We ran DFT-r2SCAN on zinc aluminum selenide (ZnAl2Se4) (#111) and found that its elastic constant (C11) is 75.6 GPa, its elastic constant (C12) is 45.4 GPa, its elastic constant (C13) is 34.8 GPa, its elastic constant (C33) is 72.4 GPa, its elastic constant (C44) is 37.6 GPa and its elastic constant (C66) is 48.6 GPa.
We ran DFT-r2SCAN on NaAg(NO3)2 (C2/c) and found that its volume is 12.7 Å³ per atom.
When CoNiMn2 (#123) is calculated with mBEEF, the theoretical band gap is 0.00 eV.
We ran r2SCAN with HSE06 band edges on an As-on-Zr substitution in baddeleyite (zirconium(IV) oxide) and found that its emission width at 300 K (hole capture at charge 0) is 0.76 eV.
When CH2N4 (#1) is calculated with r2SCAN+rVV10, the elastic constant (C11) is 19.6 GPa, the elastic constant (C12) is 11.9 GPa, the elastic constant (C13) is 8.0 GPa, the elastic constant (C22) is 27.1 GPa, the elastic constant (C23) is 18.1 GPa and the elastic constant (C33) is 87.7 GPa.
We ran r2SCAN+rVV10 on SrSnSeS (#25) and found that its mean Bader basin volume (Sr) is 19.0 Å³, its mean Bader basin volume (Sn) is 25.5 Å³, its mean Bader basin volume (Se) is 36.2 Å³ and its mean Bader basin volume (S) is 31.5 Å³.
When Hf3Fe2 (#123) is calculated with DFT-r2SCAN, the mean Bader charge (Hf) is 0.87 e and the mean Bader charge (Fe) is -1.31 e.
When YScCu2Ga2 (#164) is calculated with DFT-r2SCAN, the bulk modulus is 96 GPa.
We ran DFT-r2SCAN on PtZnIn (#216) and found that its electrons per atom (filled shells, In 5p) is 2.3 and its band centre from the Fermi level (filled shells, In 5p) is -3.45 eV.
We ran DFT-r2SCAN on an ordered VW0.25Mo0.75(001) slab (#47) (VMo termination above VMo and VW) and found that its work function is 4.65 eV.
When CuC4N10H10Cl2 (P-1) is calculated with r2SCAN+rVV10, the volume is 9.9 Å³ per atom. Experimentally, it has a volume of 10.47 Å³/atom (295 K, diffraction).
When ordered Mg0.5Zn0.25Cd0.25O (#2) is calculated with LDA (VWN) (remark: doubtful: it includes the strain energy of another functional's geometry), the energy relative to the C2/m order is 0.087 meV/atom.